Simulation summary

With DFT (PBE), we obtain for AlB2-type ScB2 [P6/mmm] a lowest Γ-point phonon frequency excluding acoustic modes (imaginary reported as negative) of 415.3 1/cm.
With DFT (PBEsol), we obtain for zinc blende BeS [F-43m, #216] (+1.6% [111] uniaxial strain) a lowest Γ-point phonon frequency excluding acoustic modes (imaginary reported as negative) of 558.7 1/cm, a mean κ_lat (T = 300 K) of 166.7 W/m·K, a lattice thermal conductivity perpendicular to the c axis at 300 K of 169.9 W/m·K, a c-axis lattice thermal conductivity at 300 K of 160.2 W/m·K and a mean phonon thermal conductivity κph at 300 K, excluding phonon-isotope scattering of 182.6 W/m·K.
Calculations on HfTaN2 [P-6m2, #187] (cell parameters taken from HfMoN2) with DFT (PBEsol) yield a lowest Γ-point phonon frequency excluding acoustic modes (imaginary reported as negative) of 125.1 1/cm, a phonon-induced electrical resistivity parallel to the basal plane at 300 K of 24.90 μΩ·cm, a phonon contribution to the c-axis resistivity at 300 K of 11.81 μΩ·cm, an electron-phonon interaction constant lambda of 0.365 and an electronic mean free path at T = 300 K of 8.153 nm.
Calculations on Sn2ZnO3 [P-3m1] with SevenNet-l3i5 (machine-learned potential) yield a lowest Γ-point phonon frequency excluding acoustic modes (imaginary reported as negative) of -114.9 1/cm.
With DFT (PBEsol), we obtain for wurtzite ZnTe [P63mc, #186] (+1.6% [0001] uniaxial strain) a lowest Γ-point phonon frequency excluding acoustic modes (imaginary reported as negative) of 41.21 1/cm, a mean κ_lat (T = 300 K) of 17.34 W/m·K, a lattice thermal conductivity perpendicular to the c axis at 300 K of 17.49 W/m·K, a c-axis lattice thermal conductivity at 300 K of 17.05 W/m·K and a mean phonon thermal conductivity κph at 300 K, excluding phonon-isotope scattering of 17.98 W/m·K. Measurements on unstrained ZnTe (F-43m) find a thermal conductivity of 18 W/(m K) (300 K) and a thermal conductivity of 0.18 W/(cm K) (300 K, lattice part). Measurements on unstrained ZnTe (cubic, F-43m) find a thermal conductivity of 0.18 W/(cm K), or 18 W/(m K) (300 K).
Calculations on TaNb3 [P4/mmm, #123] with r2SCAN meta-GGA yield a lowest Γ-point phonon frequency excluding acoustic modes (imaginary reported as negative) of 99.64 1/cm.
With MEAM (force field), we obtain for wurtzite AlN (at p = 8 GPa) a lowest Γ-point phonon frequency excluding acoustic modes (imaginary reported as negative) of 196.0 1/cm.
With MACE-MPA-0 (machine-learned potential), we obtain for WTaGe2Si2 [P4mm] a lowest Γ-point phonon frequency excluding acoustic modes (imaginary reported as negative) of 93.17 1/cm.
Calculations on WIr2Ag [P4/mmm] with PET-MAD-S 1.6 (machine-learned potential) yield a lowest Γ-point phonon frequency excluding acoustic modes (imaginary reported as negative) of 93.55 1/cm.
With DFT (PBEsol), we obtain for YNiSb [F-43m, #216] (at p = 1.5 GPa) a lowest Γ-point phonon frequency excluding acoustic modes (imaginary reported as negative) of 178.1 1/cm, a relative permittivity εr (electronic contribution, averaged over directions) of 18.11, a mean κ_lat (T = 300 K) of 10.42 W/m·K, a mean phonon thermal conductivity κph at 300 K, excluding phonon-isotope scattering of 10.72 W/m·K, a long-wavelength refractive index n∞ averaged over polarisation directions of 4.256 and a birefringence (ne − no) of 0.000. As measured, YNiSb (F-43m) at ambient pressure has a thermal conductivity of 2.3 W/(m K) (300 K, lattice part).
Calculations on Ga2InAs2Sb [I-4m2, #119] with optB88-vdW yield a lowest Γ-point phonon frequency excluding acoustic modes (imaginary reported as negative) of 56.35 1/cm.
With DFT (PBEsol), we obtain for RuSe2 [Pnnm, #58] a lowest Γ-point phonon frequency excluding acoustic modes (imaginary reported as negative) of 125.7 1/cm, a mean κ_lat (T = 300 K) of 34.62 W/m·K and a mean phonon thermal conductivity κph at 300 K, excluding phonon-isotope scattering of 41.78 W/m·K.